r2SCAN run on Y2MnPt4Ga3 in P-4m2 finished: density of states at the Fermi level with spin-orbit coupling = 0.47 per eV per atom
HSE06 run on Sc2RhAu in P4/mmm finished: lowest Γ-point phonon frequency excluding acoustic modes (imaginary reported as negative) = 79.95 cm^-1
r²SCAN + SOC run on NaNb3O8 in Ibam, p-type carriers finished: S (600 K, doping 1e+18 cm⁻³) = 754 μV K⁻¹, S (600 K, doping 1e+19 cm⁻³) = 556 μV K⁻¹, S (600 K, doping 1e+20 cm⁻³) = 357 μV K⁻¹, S (600 K, doping 1e+21 cm⁻³) = 159 μV K⁻¹
r2SCAN run on Li2CoGeS4 in Pc finished: abs(C_Q) for Ge = 2.19 MHz, highest ν_NQR(Ge) = 0.348 MHz
r2SCAN run on RbAcRhO3 in C2/m finished: calculated SOC-corrected band gap = 0.00 eV
r2SCAN run on Li10Mg9Ta4O24 in P1 finished: bulk modulus B_0 = 127 GPa
r2SCAN run on Fe2Ni3 in I4/mmm finished: G-modulus = 88 GPa, Young's modulus = 231 GPa
r2SCAN run on 6H perovskite NaBa3Os2O9 finished: Ba 5d PDOS at E_F (states/eV/Ba atom) = 0.059, Os 5d PDOS at E_F (states/eV/Os atom) = 1.05, O 2p PDOS at E_F (states/eV/O atom) = 0.26
r²SCAN+rVV10 run on Tl8USe6 in R-3 finished: mean atomic volume = 31.6 Å³ per atom
HSE06 run on ScRhF6 in R-3, Rh_i defect finished: acceptor ionization energy (1-/0) = 4.27 eV, trap depth E_c − E_t (1-/0) = 0.05 eV
PBEsol run on CoCu7 in Fm-3m (remark: not the ground state) finished: N(E) within ~0.2 eV of E_F = 0.695 states/eV per atom, electron spin polarization in an energy window around E_F = -49.37 %, Voigt–Reuss–Hill shear modulus = 62.93 GPa, VRH Young's modulus = 168.3 GPa, second-order elastic constant C11 = 215.2 GPa, second-order elastic constant C12 = 151.1 GPa
r2SCAN run on tetragonal Na3SbS4 finished: highest lattice vibrational frequency = 402 cm^-1, highest zone-centre LO frequency = 402 cm^-1, mean phonon frequency = 169 cm^-1, θ_D (from mean phonon frequency) = 324 K, widest phononic band gap = 124 cm^-1, ZPE = 31.4 meV/atom
rev-vdW-DF2 run on WS2 in R-3m finished: mean atomic volume = 17.7 Å³ per atom; vs experiment: WS2 (R3m): volume 17.74 Å³/atom (diffraction)
r²SCAN+U run on NaNpSnBr6 in P-31c finished: main component V_zz of the EFG tensor at Na = -0.008 ×10²¹ V/m², Na-site field-gradient asymmetry parameter = 0.00, abs(C_Q) for Na = 0.020 MHz, highest ν_NQR(Na) = 0.010 MHz, main component V_zz of the EFG tensor at Sn = 0.50 ×10²¹ V/m², Sn-site field-gradient asymmetry parameter = 0.00
r2SCAN run on MnP-type PdSi finished: plasma frequency ω_p = 5.45 eV, root-mean-square Fermi velocity = 8.29 ×10⁵ m/s, product of resistivity and mean free path = 14.2 ×10⁻¹⁶ Ω m², plasma frequency along the direction where it is lowest = 5.02 eV, largest principal plasma frequency = 6.02 eV, figure of merit ρλ along the optimal transport axis = 11.3 ×10⁻¹⁶ Ω m²
r²SCANh run on Na3SbTe3 in P213 finished: calculated band gap = 2.28 eV
r²SCAN+rVV10 run on Ag2ThBr8 in C2/m finished: layer height h from lowest to highest nucleus = 4.12 Å, bulk interlayer spacing = 5.36 Å, nearest atom-pair distance across the interlayer gap = 3.77 Å
r2SCAN run on HfTaC2 in I41/amd finished: mean atomic volume = 11.7 Å³ per atom
r2SCAN run on CaSc4Au5 in P4/mmm finished: nearest-neighbour Sc–Au distance = 2.85 Å, nearest-neighbour Ca–Au distance = 3.19 Å
r²SCAN+rVV10 run on Ca2MgAs2 in Cmc21, at 300 K finished: κ_L ∥ a (within one 100 nm grain) = 3.0 W/(m·K), lattice thermal conductivity κ_L of an individual 100 nm crystallite along the b axis = 1.6 W/(m·K), lattice thermal conductivity κ_L of an individual 100 nm crystallite along the c axis = 2.2 W/(m·K)
r2SCAN run on Pd2SnP in Pnma finished: mean Bader atomic volume of palladium = 17.2 Å3, mean Bader atomic volume of tin = 21.1 Å3, mean Bader atomic volume of phosphorus = 15.6 Å3
r²SCAN+rVV10 run on ZrTe2 in C2/m finished: solar absorptivity of the opaque material = 53 %, visible transmittance T_vis at a film thickness of 10 nm = 35 %, width of the photon-energy range with hyperbolic dispersion = 0.00 eV, avg. Im ε_inter for λ from 800 to 2500 nm = 18
r2SCAN run on Li3Cd2SiAs(110) surface in P-4m2 finished: surface energy per unit area = 0.69 J/m^2
r²SCAN+rVV10 run on MoTe2/MoxW1−xSe2 (x = 0.5) bilayer finished: interlayer binding energy = 17.2 meV/Å², interlayer distance d = 3.73 Å, interface dipole Δ = -0.0364 eV